{"compound": "mackinawite (FeS)", "space_group": "#129", "observed": "FeS (α, P-62c): heat capacity = 50.5 J/(mol K) (298 K)", "method": "r2SCAN+rVV10", "constant-volume heat capacity (Cv, 50 K) [J/(mol K)]": 9.6, "constant-volume heat capacity (Cv, 100 K) [J/(mol K)]": 23.2, "constant-volume heat capacity (Cv, 200 K) [J/(mol K)]": 39.0, "constant-volume heat capacity (Cv, 298 K) [J/(mol K)]": 44.4, "constant-volume heat capacity (Cv, 600 K) [J/(mol K)]": 48.4, "constant-volume heat capacity (Cv, 1000 K) [J/(mol K)]": 49.4}
{"compound": "Bi2Sb2Te3Se3", "space_group": "R3m", "observed": "Bi2Sb2Te3Se3 (alloy, R-3m): heat capacity = 255 J/(mol K) (295 K, differential scanning calorimetry)", "method": "r2SCAN+rVV10", "constant-volume heat capacity (Cv, 50 K) [J/(mol K)]": 140, "constant-volume heat capacity (Cv, 100 K) [J/(mol K)]": 210, "constant-volume heat capacity (Cv, 200 K) [J/(mol K)]": 238, "constant-volume heat capacity (Cv, 298 K) [J/(mol K)]": 244, "constant-volume heat capacity (Cv, 600 K) [J/(mol K)]": 248, "constant-volume heat capacity (Cv, 1000 K) [J/(mol K)]": 249}
{"compound": "hexagonal perovskite Ba3MgIr2O9", "method": "r²SCAN", "constant-volume heat capacity (Cv, 50 K) [J/(mol K)]": 66, "constant-volume heat capacity (Cv, 100 K) [J/(mol K)]": 148, "constant-volume heat capacity (Cv, 200 K) [J/(mol K)]": 253, "constant-volume heat capacity (Cv, 298 K) [J/(mol K)]": 304, "constant-volume heat capacity (Cv, 600 K) [J/(mol K)]": 354, "constant-volume heat capacity (Cv, 1000 K) [J/(mol K)]": 366}
{"compound": "La2SiO5", "space_group": "C2/c", "method": "r²SCAN", "constant-volume heat capacity (Cv, 50 K) [J/(mol K)]": 32.8, "constant-volume heat capacity (Cv, 100 K) [J/(mol K)]": 73.6, "constant-volume heat capacity (Cv, 200 K) [J/(mol K)]": 123.2, "constant-volume heat capacity (Cv, 298 K) [J/(mol K)]": 150.4, "constant-volume heat capacity (Cv, 600 K) [J/(mol K)]": 182.4, "constant-volume heat capacity (Cv, 1000 K) [J/(mol K)]": 192.8}
{"compound": "Sr2Al(CO3)F5", "space_group": "P21/c", "method": "r²SCAN", "constant-volume heat capacity (Cv, 50 K) [J/(mol K)]": 42, "constant-volume heat capacity (Cv, 100 K) [J/(mol K)]": 106, "constant-volume heat capacity (Cv, 200 K) [J/(mol K)]": 184, "constant-volume heat capacity (Cv, 298 K) [J/(mol K)]": 222, "constant-volume heat capacity (Cv, 600 K) [J/(mol K)]": 269, "constant-volume heat capacity (Cv, 1000 K) [J/(mol K)]": 286}
{"compound": "Sr4Ru4O11", "space_group": "P1", "method": "r²SCAN", "constant-volume heat capacity (Cv, 50 K) [J/(mol K)]": 74, "constant-volume heat capacity (Cv, 100 K) [J/(mol K)]": 190, "constant-volume heat capacity (Cv, 200 K) [J/(mol K)]": 331, "constant-volume heat capacity (Cv, 298 K) [J/(mol K)]": 391, "constant-volume heat capacity (Cv, 600 K) [J/(mol K)]": 450, "constant-volume heat capacity (Cv, 1000 K) [J/(mol K)]": 466}
{"compound": "Cs2SnS3", "space_group": "C2/m", "method": "r2SCAN+rVV10", "constant-volume heat capacity (Cv, 50 K) [J/(mol K)]": 73.8, "constant-volume heat capacity (Cv, 100 K) [J/(mol K)]": 106.8, "constant-volume heat capacity (Cv, 200 K) [J/(mol K)]": 132.6, "constant-volume heat capacity (Cv, 298 K) [J/(mol K)]": 141.0, "constant-volume heat capacity (Cv, 600 K) [J/(mol K)]": 147.6, "constant-volume heat capacity (Cv, 1000 K) [J/(mol K)]": 148.8}
{"compound": "BaAg2Se2", "space_group": "#62", "method": "r2SCAN+rVV10", "constant-volume heat capacity (Cv, 50 K) [J/(mol K)]": 69.0, "constant-volume heat capacity (Cv, 100 K) [J/(mol K)]": 103.5, "constant-volume heat capacity (Cv, 200 K) [J/(mol K)]": 118.5, "constant-volume heat capacity (Cv, 298 K) [J/(mol K)]": 122.0, "constant-volume heat capacity (Cv, 600 K) [J/(mol K)]": 124.0, "constant-volume heat capacity (Cv, 1000 K) [J/(mol K)]": 124.5}
{"compound": "ZrSnF6", "space_group": "#13", "method": "r2SCAN+rVV10", "constant-volume heat capacity (Cv, 50 K) [J/(mol K)]": 35.2, "constant-volume heat capacity (Cv, 100 K) [J/(mol K)]": 86.4, "constant-volume heat capacity (Cv, 200 K) [J/(mol K)]": 147.2, "constant-volume heat capacity (Cv, 298 K) [J/(mol K)]": 171.2, "constant-volume heat capacity (Cv, 600 K) [J/(mol K)]": 192.0, "constant-volume heat capacity (Cv, 1000 K) [J/(mol K)]": 196.8}
{"compound": "fayalite (Fe2SiO4)", "observed": "heat capacity = 137 J/(mol K) (300 K)", "method": "r2SCAN+U", "constant-volume heat capacity (Cv, 50 K) [J/(mol K)]": 16.1, "constant-volume heat capacity (Cv, 100 K) [J/(mol K)]": 51.1, "constant-volume heat capacity (Cv, 200 K) [J/(mol K)]": 99.4, "constant-volume heat capacity (Cv, 298 K) [J/(mol K)]": 126.0, "constant-volume heat capacity (Cv, 600 K) [J/(mol K)]": 157.5, "constant-volume heat capacity (Cv, 1000 K) [J/(mol K)]": 168.0}
{"compound": "RbLiSO4", "space_group": "P21/c", "method": "r²SCAN", "constant-volume heat capacity (Cv, 50 K) [J/(mol K)]": 39.2, "constant-volume heat capacity (Cv, 100 K) [J/(mol K)]": 64.4, "constant-volume heat capacity (Cv, 200 K) [J/(mol K)]": 96.6, "constant-volume heat capacity (Cv, 298 K) [J/(mol K)]": 119.0, "constant-volume heat capacity (Cv, 600 K) [J/(mol K)]": 151.9, "constant-volume heat capacity (Cv, 1000 K) [J/(mol K)]": 165.2}
{"compound": "Ba3Mn2ZrO9", "space_group": "#194", "method": "r2SCAN+U", "constant-volume heat capacity (Cv, 50 K) [J/(mol K)]": 51, "constant-volume heat capacity (Cv, 100 K) [J/(mol K)]": 130, "constant-volume heat capacity (Cv, 200 K) [J/(mol K)]": 242, "constant-volume heat capacity (Cv, 298 K) [J/(mol K)]": 297, "constant-volume heat capacity (Cv, 600 K) [J/(mol K)]": 351, "constant-volume heat capacity (Cv, 1000 K) [J/(mol K)]": 366}
{"compound": "La2Se3", "space_group": "#62", "observed": "La2Se3 (I-43d): heat capacity = 125.6 J/(mol K) (298.15 K, low-temperature calorimetry)", "method": "r2SCAN+rVV10", "constant-volume heat capacity (Cv, 50 K) [J/(mol K)]": 52.0, "constant-volume heat capacity (Cv, 100 K) [J/(mol K)]": 96.0, "constant-volume heat capacity (Cv, 200 K) [J/(mol K)]": 116.5, "constant-volume heat capacity (Cv, 298 K) [J/(mol K)]": 121.0, "constant-volume heat capacity (Cv, 600 K) [J/(mol K)]": 123.5, "constant-volume heat capacity (Cv, 1000 K) [J/(mol K)]": 124.5}
{"compound": "NaSmS2", "space_group": "#166", "method": "r²SCAN", "constant-volume heat capacity (Cv, 50 K) [J/(mol K)]": 25.6, "constant-volume heat capacity (Cv, 100 K) [J/(mol K)]": 60.8, "constant-volume heat capacity (Cv, 200 K) [J/(mol K)]": 86.8, "constant-volume heat capacity (Cv, 298 K) [J/(mol K)]": 93.6, "constant-volume heat capacity (Cv, 600 K) [J/(mol K)]": 98.0, "constant-volume heat capacity (Cv, 1000 K) [J/(mol K)]": 99.2}
{"compound": "Sn2S3", "space_group": "#11", "observed": "Sn2S3 (Pnma): heat capacity = 28.711 cal/(mol K) (298 K)", "method": "r2SCAN+rVV10", "constant-volume heat capacity (Cv, 50 K) [J/(mol K)]": 37.5, "constant-volume heat capacity (Cv, 100 K) [J/(mol K)]": 75.0, "constant-volume heat capacity (Cv, 200 K) [J/(mol K)]": 106.5, "constant-volume heat capacity (Cv, 298 K) [J/(mol K)]": 116.0, "constant-volume heat capacity (Cv, 600 K) [J/(mol K)]": 122.5, "constant-volume heat capacity (Cv, 1000 K) [J/(mol K)]": 124.0}
{"compound": "Cd3Te2Se", "space_group": "#9", "method": "r2SCAN+rVV10", "constant-volume heat capacity (Cv, 50 K) [J/(mol K)]": 75.0, "constant-volume heat capacity (Cv, 100 K) [J/(mol K)]": 118.8, "constant-volume heat capacity (Cv, 200 K) [J/(mol K)]": 140.4, "constant-volume heat capacity (Cv, 298 K) [J/(mol K)]": 145.2, "constant-volume heat capacity (Cv, 600 K) [J/(mol K)]": 148.8, "constant-volume heat capacity (Cv, 1000 K) [J/(mol K)]": 149.4}